| Crystal | Symmetry | Case | Functional | Result | observed |
|---|---|---|---|---|---|
| CaThCl6 | R-3 | - | r2SCAN + spin-orbit coupling | valence spin splitting 0.00 meV; valence spin splitting coefficient α 0.00 eV Å; conduction spin splitting 0.00 meV; conduction spin splitting coefficient α 0.00 eV Å | - |
| S | R-3 | - | HSE06 | computed least direct gap 3.10 eV | - |
| Ba3Ga2Si2 | Immm | - | r²SCAN | interband ε2 (3 eV) 13; interband ε2 (5 eV) 7.2 | - |
| BaMgTiF7 | P2_1/c | - | HSE06 | computed least direct gap 3.43 eV | - |
| Y2MnPt3Si4 | P-4m2 | - | r²SCAN | log moment slope with log volume 0.91; hydrostatic bulk modulus 146 GPa | - |
| PtTe | R-3m | - | r2SCAN+rVV10 | volume 24.3 Å³ per atom | volume 22.65 Å³/atom (diffraction) |
| Hg3ZnS4 | P-43m | H interstitial | DD-RSH-CAM | transition level above valence band (+1/0) 1.28 eV; transition level below conduction band (+1/0) 0.00 eV | - |
| K2CrPu3O12 | C2/m | - | r²SCAN | magnetisation 0.31 T | - |
| Ba2Sr(BO3)2 | R-3m | at T = 300 K | r²SCAN | lattice thermal conductivity (a) 1.5 W/(m K); lattice thermal conductivity (b) 1.5 W/(m K); lattice thermal conductivity (c) 1.5 W/(m K) | - |
| Hf4Ni3Pd | Pmm2 | - | r²SCAN | mean Bader charge (Hf) 1.53 e; mean Bader charge (Ni) -1.47 e; mean Bader charge (Pd) -1.70 e | - |
| Sc3CSb | Cmmm | - | r²SCAN | resistivity times mean free path along worst axis 32.3 ×10⁻¹⁶ Ω m² | - |
| C8H8Cl2CoN4 | I4_122 | - | r2SCAN+rVV10 | mean on site force constant (Co) 144 N/m; mean on site force constant (C) 834 N/m; mean on site force constant (N) 633 N/m; mean on site force constant (H) 235 N/m; mean on site force constant (Cl) 54 N/m | - |
| Zr9Mo4B | P63/mmc | - | r²SCAN | electrons per atom (filled shells, Zr 4d) 3.0; band centre from the Fermi level (filled shells, Zr 4d) -1.63 eV; electrons per atom (filled shells, Mo 4d) 5.3; band centre from the Fermi level (filled shells, Mo 4d) -2.06 eV; electrons per atom (filled shells, B 2p) 2.7; band centre from the Fermi level (filled shells, B 2p) -2.17 eV | - |
| SrPt5Ge3 | Cmcm | - | HSE06 | computed band gap 0.00 eV | - |
| (O2)Pd2(HF)2(HF2)F8 | P-1 | - | r2SCAN+rVV10 | energy above hull 0.0 meV/atom; cohesive energy 3.00 eV/atom; density 3.64 g/cm³ | - |
| SnS2 | R-3m | - | r2SCAN+rVV10 and r2SCAN | strongest infrared line 209 cm-1; strongest infrared line's intensity 1105 km/mol; total infrared intensity 1171 km/mol; highest polar longitudinal frequency 360 cm-1 | - |